| Formula | Space group | System | Theory | Remark | Result | experiment |
|---|---|---|---|---|---|---|
| ilmenite-type MgGeO3 | R-3 | - | DFT-PBEsol | - | mean linear thermal expansivity at 300 K 7.496 ppm/K; linear thermal expansion coefficient perpendicular to the c axis at 300 K 6.678 ppm/K; c-axis coefficient of thermal expansion (CTE) at 300 K 9.133 ppm/K; Grüneisen coefficient at a temperature of 300 K 1.301; Cp(300 K) 90.30 J/(mol K); entropy S at T = 298.15 K 71.15 J/(mol K) | linear thermal expansion coefficient 7.77 10⁻⁶/K (333 K, X-ray powder diffraction), linear thermal expansion coefficient 6.84 10⁻⁶/K (in the basal plane, 315 K, X-ray powder diffraction); MgGeO3 (phase not stated): standard entropy 70.5 J/(mol K) (298 K) |
| NaCl-type lanthanum monophosphide (LaP) | - | - | DFT-PBEsol | - | mean linear thermal expansivity at 300 K 8.996 ppm/K; Grüneisen coefficient at a temperature of 300 K 1.441; Cp(300 K) 47.54 J/(mol K); entropy S at T = 298.15 K 66.26 J/(mol K) | heat capacity 44.36 J/(mol K) (single crystal, 300 K, relaxation calorimetry) |
| L12 Pd3Sn | Pm-3m | - | DFT-PBEsol | doubtful: differences from other cells or methods may come from unequal k-meshes, smearings or other settings | mean linear thermal expansivity at 300 K 12.05 ppm/K; Grüneisen coefficient at a temperature of 300 K 2.557; Cp(300 K) 98.80 J/(mol K); entropy S at T = 298.15 K 151.48 J/(mol K) | linear thermal expansion coefficient 12.8 10⁻⁶/K (293 K) |
| body-centered cubic elemental sodium (Na) | - | - | DFT-PBEsol | doubtful | mean linear thermal expansivity at 300 K 64.54 ppm/K; Grüneisen coefficient at a temperature of 300 K 1.319; Cp(300 K) 26.78 J/(mol K); entropy S at T = 298.15 K 49.13 J/(mol K) | linear thermal expansion coefficient 72.5 10⁻⁶/K, Grüneisen parameter 1.25 (bcc), heat capacity 28 J/(mol K) (273 to 373 K, mean over 0-100 C), standard entropy 12.2 cal/(mol K) (298 K, heat capacity integration) |
| K8SeS3 | Pm-3m | - | DFT-PBEsol | - | mean linear thermal expansivity at 300 K 26.12 ppm/K; Grüneisen coefficient at a temperature of 300 K 1.307; Cp(300 K) 299.0 J/(mol K); entropy S at T = 298.15 K 484.7 J/(mol K); mean high-frequency relative permittivity 3.216; directionally averaged long-wavelength refractive index 1.794 | - |
| B1 lead monoselenide (PbSe) | - | 6 GPa | DFT-PBE | - | mean linear thermal expansivity at 300 K 11.17 ppm/K; Cp(300 K) 49.68 J/(mol K); entropy S at T = 298.15 K 94.82 J/(mol K) | PbSe (Fm-3m) at ambient pressure: linear thermal expansion coefficient 19.4 10⁻⁶/K (298 K); PbSe (clausthalite, Fm-3m) at ambient pressure: standard entropy 102.5 J/(mol K) (298.15 K); PbSe (cubic, Fm-3m) at ambient pressure: heat capacity 50.2 J/(mol K) (298 K) |
| Ti3InN | Pm-3m | - | DFT-PBEsol | doubtful: differences from other cells or methods may come from unequal k-meshes, smearings or other settings | mean linear thermal expansivity at 300 K 7.858 ppm/K; Grüneisen coefficient at a temperature of 300 K 1.597; Cp(300 K) 107.40 J/(mol K); entropy S at T = 298.15 K 126.25 J/(mol K) | - |
| fcc palladium (Pd) | - | - | DFT-PBE | - | mean linear thermal expansivity at 300 K 12.19 ppm/K; Grüneisen coefficient at a temperature of 300 K 2.270; Cp(300 K) 25.93 J/(mol K); entropy S at T = 298.15 K 37.93 J/(mol K) | linear thermal expansion coefficient 11.7 10⁻⁶/K (cold worked), Grüneisen parameter 2.23 (fcc), heat capacity 25.8 J/(mol K) (273 to 373 K, mean, 99.5% commercial purity), standard entropy 9.06 cal/(mol K) (fcc) |
| titanium trialuminide (TiAl3) | Fmmm | - | DFT-PBEsol | - | mean linear thermal expansivity at 300 K 10.53 ppm/K; Grüneisen coefficient at a temperature of 300 K 1.494; Cp(300 K) 89.88 J/(mol K); entropy S at T = 298.15 K 89.48 J/(mol K) | TiAl3 (I4/mmm): linear thermal expansion coefficient 14 10⁻⁶/K; TiAl3 (γ, I4/mmm): standard entropy 94.6 J/(mol K) (298 K); TiAl3 (I4/mmm): heat capacity 98.38 J/(mol K) (298 K) |
| ZrTaC2 | P4/mmm | - | PET-OMAD-S (machine-learned potential) | - | mean linear thermal expansivity at 300 K 6.006 ppm/K; Grüneisen coefficient at a temperature of 300 K 1.798; Cp(300 K) 74.56 J/(mol K); entropy S at T = 298.15 K 74.08 J/(mol K) | - |
| α-elemental tin (Sn) | - | - | PET-OMAD-S (machine-learned potential) | - | mean linear thermal expansivity at 300 K 4.914 ppm/K; Grüneisen coefficient at a temperature of 300 K 0.534; Cp(300 K) 24.22 J/(mol K); entropy S at T = 298.15 K 45.04 J/(mol K) | linear thermal expansion coefficient 5.3 10⁻⁶/K (α), heat capacity 6.16 cal/(mol K) (α (grey tin)), standard entropy 10.55 cal/(mol K) (α (grey tin)); Sn (I41/amd): Grüneisen parameter 2.01 (298 K) |
| rocksalt magnesium monosulfide (MgS) | - | - | DFT-PBEsol | - | mean linear thermal expansivity at 300 K 14.92 ppm/K; Grüneisen coefficient at a temperature of 300 K 1.646; Cp(300 K) 45.98 J/(mol K); entropy S at T = 298.15 K 50.30 J/(mol K) | linear thermal expansion coefficient 14.6 10⁻⁶/K (cubic), heat capacity 45.6 J/(mol K) (298 K), standard entropy 50.3 J/(mol K) (niningerite, 298.15 K) |
| zincblende gallium monophosphide (GaP) | F-43m | - | PET-OMAD-S (machine-learned potential) | - | mean linear thermal expansivity at 300 K 4.822 ppm/K; Grüneisen coefficient at a temperature of 300 K 0.627; Cp(300 K) 44.02 J/(mol K); entropy S at T = 298.15 K 54.14 J/(mol K) | linear thermal expansion coefficient 5.3 10⁻⁶/K (cubic), Grüneisen parameter 0.76 (high-temperature value, thermal expansion), heat capacity 43.8 J/(mol K) (cubic), standard entropy 50.5 J/(mol K) (298.15 K, adiabatic calorimetry) |
| B1 cadmium monoxide (CdO) | - | - | PET-OMAD-S (machine-learned potential) | - | mean linear thermal expansivity at 300 K 12.97 ppm/K; Grüneisen coefficient at a temperature of 300 K 1.879; Cp(300 K) 45.72 J/(mol K); entropy S at T = 298.15 K 57.76 J/(mol K) | linear thermal expansion coefficient 14.33 10⁻⁶/K (305 to 1005 K), heat capacity 43.639 J/(mol K) (NaCl type, 298.15 K), standard entropy 54.8 J/(mol K) (298.15 K, evaluated compilation) |
| Ba4Te3Se | Pm-3m | - | DFT-PBEsol | - | mean linear thermal expansivity at 300 K 15.85 ppm/K; Grüneisen coefficient at a temperature of 300 K 1.575; Cp(300 K) 201.12 J/(mol K); entropy S at T = 298.15 K 396.96 J/(mol K) | - |
| Na2LiY3S6 | C2/m | - | PET-OMAD-S (machine-learned potential) | - | mean linear thermal expansivity at 300 K 14.57 ppm/K; Grüneisen coefficient at a temperature of 300 K 1.105; Cp(300 K) 282.6 J/(mol K); entropy S at T = 298.15 K 369.1 J/(mol K) | - |